compound & symmetry & case & functional & remark & result & lab value \\
\hline
orthorhombic Sr2Si & - & conduction electrons & HSE06 + spin-orbit coupling & - & (PF/τ)_max (300 K) 7.4 ×10¹⁰ W/(m K² s); (PF/τ)_max (600 K) 24 ×10¹⁰ W/(m K² s); (PF/τ)_max (900 K) 40 ×10¹⁰ W/(m K² s) & - \\
trigonal ordered PbGe3.5Si1.5 & No. 156 & - & PET-OMat-S (machine-learned potential) & - & lowest zone-centre optic mode frequency (negative when imaginary) 24.67 cm^-1 & - \\
triclinic C22H30FeO4 & No. 2 & - & r2SCAN+rVV10 shifted to the HSE06 gap & - & photon energy at which the direct absorption coefficient reaches 1 μm⁻¹ 5.64 eV; theoretical absorption onset relative to the band gap 0.51 eV; photon energy at which the direct absorption coefficient reaches 10 μm⁻¹ 6.51 eV; α at 589 nm (direct transitions only) 0.00 per μm; ideal PCE at 0.5 μm absorber thickness (direct transitions only) 0.0 % & - \\
C40 NbSi2 & - & - & revPBE & - & cell length a 4.829 Å; unit cell dimension c 6.632 Å & a = 4.785, c = 6.576 Å (CrSi2 type (C40), X-ray diffraction) \\
monoclinic As2 B1 Cs3 & No. 15 & - & HSE06 & - & theoretical direct band gap 2.29 eV; theoretical band-gap energy (incl. SOC) 2.12 eV; ρ 3.86 g/cc; formation energy with respect to competing phases -52 meV per atom & As2 B1 Cs3 (monoclinic): band gap 1.8 eV (single crystal), density 3.929 g/cm³ (single crystal, X-ray density) \\
tetragonal Al4 La1 W2 & No. 139 & - & OFR2 & - & atomic volume 17.7 Å³ per atom & - \\
tetragonal In2 Mg1 Ti1 & No. 123 & - & r2SCAN+rVV10 & - & integrated solar absorptance A_sol of an optically flat surface 41 %; daylight transmittance at a film thickness of 10 nm 13 %; localized surface plasmon resonance quality factor −ε_1/ε_2 at 633 nm 0.00; R(633 nm) 56 % & - \\
NiAs-type BaO & - & T/K = 300 & r2SCAN & - & ω at 50% κ_ph accumulation 72 cm^-1; ω at 90% κ_ph accumulation 225 cm^-1 & - \\
tetragonal Be1 Sb2 Sn1 & No. 122 & - & r2SCAN + spin-orbit coupling & The undoped crystal's own electrons and holes change the coefficient by 10 μV/K or more up to 10¹⁹ per cm³ at 300 K, up to 10¹⁹ at 600 K and up to 10²⁰ at 900 K, and the second set's often at heavier doping and lower temperature too. Those values hang on the gap, and on giving electrons and holes the same relaxation time. r2SCAN usually makes a gap too narrow. HSE06 gives these bands a gap of 0.37 eV & equilibrium electron-hole pair density of the undoped crystal at 300 K 1.5e+18 cm⁻³; equilibrium electron-hole pair density of the undoped crystal at 600 K 9.5e+18 cm⁻³; equilibrium electron-hole pair density of the undoped crystal at 900 K 2.5e+19 cm⁻³ & - \\
MgAgInSn & Cm & - & OFR2 & - & theoretical band-gap energy 0.00 eV & - \\
zincblende InSb & - & - & r2SCAN+rVV10 & - & distance to the convex hull 0.0 meV per atom; cohesive energy (E_coh) 2.92 eV/atom; ρ 5.67 g/cc; spin-orbit-corrected formation energy per atom -0.204 eV/atom & cohesive energy 128 kcal/mol (four-coordinate structure), density 5.8 g/cm³ (zincblende, 300 K), formation enthalpy -30.5 kJ/mol, or -0.158 eV/atom \\
Sn0.25Ge0.75S & No. 62 & randomly mixed alloy & r2SCAN+rVV10 & - & mixing energy 5.0 meV per atom; mixing enthalpy interaction parameter 0.053 eV per shared site; ρ 4.38 g/cc; relative volume of mixing ΔV_mix/V_Vegard 0.5 % & - \\